ordered In₀.₂Al₀.₈P in R3m, no. 160, at 1.5 GPa; r²SCAN (remark: without LO-TO splitting); top zone-centre optical mode: 485 1/cm
PdH₆C₄O₄ in P2₁/m, no. 11; r2SCAN+rVV10 (remark: has imaginary modes; without LO-TO splitting); top zone-centre optical mode: 3181 1/cm
CuF₅Zn₂ in Cmcm, no. 63; r2SCAN0 (remark: without LO-TO splitting); top zone-centre optical mode: 539 1/cm
Mg₆O₃SSe₂ in P1, no. 1; r²SCAN (remark: without LO-TO splitting); top zone-centre optical mode: 550 1/cm
AgCsS₃Te in P2₁/c, no. 14; r2SCAN+rVV10 (remark: without LO-TO splitting); top zone-centre optical mode: 365 1/cm
stannite CdCu₂SiTe₄, +3% biaxial strain in the (110) plane; SevenNet-l3i5+D3(BJ) (machine-learned potential) (remark: without LO-TO splitting); top zone-centre optical mode: 339 1/cm
LiPtSnZn in F4̄3m, no. 216; PET-OMAD-S (machine-learned potential) (remark: without LO-TO splitting); top zone-centre optical mode: 333 1/cm
HInS₂ in R3m, no. 160; MACE-MPA-0 (machine-learned potential) (remark: without LO-TO splitting); top zone-centre optical mode: 2299 1/cm
IrLiMgSn in F4̄3m, no. 216; HSE06 (remark: without LO-TO splitting); top zone-centre optical mode: 370 1/cm
AgCdBi in C2/m, on the lattice of AgZnBi; r²SCAN (remark: without LO-TO splitting); top zone-centre optical mode: 183 1/cm
ordered Ba₀.₅Sr₀.₅Te in R3̄m, no. 166, +3% uniaxial strain along [11-20]; r2SCAN+D3(BJ)-ATM (remark: without LO-TO splitting); top zone-centre optical mode: 133 1/cm
CaPd3B in P4mm, +3% shear strain between [001] and [110]; r²SCAN (remark: without LO-TO splitting); top zone-centre optical mode: 523 1/cm
FeMgO₄ in Pnc2, no. 30, on the lattice of MgRuO4; PBEsol (remark: without LO-TO splitting); top zone-centre optical mode: 673 1/cm
Mg₂O₈Ta₂V in C2/c, no. 15; r2SCAN+U (remark: without LO-TO splitting); top zone-centre optical mode: 841 1/cm
AgAlSe₂ in P4̄m2, no. 115; r2SCAN+rVV10 (remark: without LO-TO splitting); top zone-centre optical mode: 399 1/cm
Rb2InBiI6 in R-3, -2.4% biaxial strain in the (11-20) plane; PBEsol (remark: without LO-TO splitting); top zone-centre optical mode: 113 1/cm
BaKO₄P in Pnma, no. 62; r²SCAN (remark: without LO-TO splitting); top zone-centre optical mode: 1078 1/cm
O₂SnV in C2/m, no. 12; r2SCAN+U (remark: without LO-TO splitting); top zone-centre optical mode: 568 1/cm
FeMgSc₂ in P4/mmm, no. 123, +1% biaxial strain in the (001) plane; r²SCAN (remark: without LO-TO splitting); top zone-centre optical mode: 289 1/cm
Y2PdSi in Amm2; PBEsol (remark: without LO-TO splitting); top zone-centre optical mode: 279 1/cm
LuO₃Y in Pnma, no. 62; r²SCAN (remark: has imaginary modes; without LO-TO splitting); top zone-centre optical mode: 657 1/cm
AsLiSn in R3̄m, no. 166, -1% biaxial strain in the (10-10) plane; PET-OMAD-S (machine-learned potential) (remark: without LO-TO splitting); top zone-centre optical mode: 339 1/cm
MnSnTe₄Tl₂ in I4̄2m, no. 121; r2SCAN+rVV10 (remark: without LO-TO splitting); top zone-centre optical mode: 203 1/cm
AuInSe2 in I-42m; r2SCAN+rVV10 (remark: without LO-TO splitting); top zone-centre optical mode: 237 1/cm
2H-BaMnO₃ in P6₃/mmc, no. 194; r2SCAN+U (remark: without LO-TO splitting); top zone-centre optical mode: 667 1/cm; vs measured: highest zone-centre phonon 663 cm⁻¹ (powder, 300 K, IR reflectivity)
TiNbMoIr in F-43m; r²SCAN (remark: without LO-TO splitting); top zone-centre optical mode: 252 1/cm
TaNb5S6 in P-31m, +1% biaxial strain in the (0001) plane; PBEsol (remark: without LO-TO splitting); top zone-centre optical mode: 391 1/cm
SrAu2Sn2 in P4/nmm; r²SCAN (remark: has imaginary modes; without LO-TO splitting); top zone-centre optical mode: 169 1/cm
Ga₄In₂O₉ in P3̄c1, no. 165; r²SCAN (remark: without LO-TO splitting); top zone-centre optical mode: 678 1/cm
Ba₂Fe₂N₃ in Cmce, no. 64; r²SCAN (remark: has imaginary modes; without LO-TO splitting); top zone-centre optical mode: 743 1/cm
Li₄N₆PbSnSr₃ in Cm, no. 8, on the lattice of Li4Sr3SnGeN6; PBEsol (remark: without LO-TO splitting); top zone-centre optical mode: 772 1/cm
hexagonal F₃MgRb; r²SCAN (remark: without LO-TO splitting); top zone-centre optical mode: 534 1/cm